According to DFT-HSE06, vacancy-ordered double perovskite Rb<sub>2</sub>SeBr<sub>6</sub> (+1.2% uniaxial deformation along [111]) has an a of 10.77 Å, a mass density of 3.880 g/cc, a mean nearest-neighbour (NN) spacing of 2.838 Å, a shortest bond length from Rb to its first coordination sphere of 3.790 Å, a largest Rb–ligand distance in the first coordination shell of 3.838 Å and an average transverse strain of -0.288 %.
At the DFT-PBEsol level, cubic PrPt<sub>2</sub> [Fd-3m, No. 227] shows an a of 7.720 Å. Experiment gives it a = 7.709 Å.
At the DFT-HSE06 level, orthorhombic PbCd<sub>3</sub>SeTe<sub>3</sub> [Pmm2, No. 25] ((001) biaxial strain, ε = +1%) shows an a of 4.757 Å, a cell length b of 9.345 Å, a c of 6.611 Å, a mass density of 5.685 g/cc, a mean nearest-neighbour (NN) spacing of 2.801 Å and a shortest bond length from Se to its first coordination sphere of 2.699 Å.
According to DFT-r2SCAN, In-site Sn (Sn<sub>In</sub>) in cubic Ag<sub>4</sub>InBi [F-43m, No. 216] (1 out of 4) has an a of 7.955 Å, a ⟨d⟩ from the doped site to its 16 NNs of 3.337 Å and a ΔV<sub>atom</sub>/V<sub>atom</sub> of -0.011 %.
According to DFT-r2SCAN, tetragonal Au<sub>8</sub>Sb [I4/mmm, No. 139] has an a of 8.956 Å, a c of 4.119 Å, a mass density of 17.06 g/cc, a mean nearest-neighbour (NN) spacing of 2.908 Å and a minimum nearest-neighbour distance of 2.882 Å.
According to revPBE, 211 MAX phase Nb<sub>2</sub>AlC has an a of 3.130 Å and a c of 13.998 Å. When it is measured, a = 3.103, c = 13.83 Å.
According to vdW-DF3-opt2, γ-indium(II) selenide has an a of 4.048 Å and a c of 24.967 Å. In the lab, InSe (R3m) shows a = 4.002, c = 24.961 Å (gamma polytype, rhombohedral, X-ray diffraction).
According to DFT-r2SCAN, cubic silicon diphosphate [Pa-3, No. 205] has an a of 7.660 Å. Experimentally, it has a = 7.48 Å (K6_1 type).
According to DFT-r2SCAN, tetragonal ZrPd<sub>8</sub> [I4/mmm, No. 139] has an a of 8.384 Å, a c of 3.962 Å, a mass density of 11.24 g/cc, a mean nearest-neighbour (NN) spacing of 2.790 Å, a shortest bond length from Pd to its first coordination sphere of 2.787 Å and a largest Pd–ligand distance in the first coordination shell of 2.810 Å.
At the vdW-DF3-opt2 level, orthorhombic CZSiS [Pmn2<sub>1</sub>, No. 31] shows an a of 7.325 Å, a cell length b of 6.415 Å and a c of 6.134 Å. In experiments on Cu2ZnSiS4 (Pmn21), a = 7.437, b = 6.4, c = 6.139 Å (single crystal, 296 K, single-crystal X-ray diffraction, on the paper's own axes).
According to DFT-r2SCAN, Ba-site Sr (Sr<sub>Ba</sub>) in rhombohedral BaCu [R-3m, No. 166] (1 out of 14) has an a of 4.442 Å, a c of 24.92 Å, a ⟨d⟩ from the doped site to its 6 NNs of 3.219 Å and a ΔV<sub>atom</sub>/V<sub>atom</sub> of -0.973 %.
At the DFT-PBEsol level, tetragonal CoNi<sub>2</sub>Pd [P4/mmm, No. 123] ((001) biaxial strain, ε = +2%) shows an a of 2.614 Å, a c of 6.833 Å, a mass density of 10.05 g/cc, a mean nearest-neighbour (NN) spacing of 2.471 Å, a shortest bond length from Co to its first coordination sphere of 2.423 Å and a largest Co–ligand distance in the first coordination shell of 2.614 Å.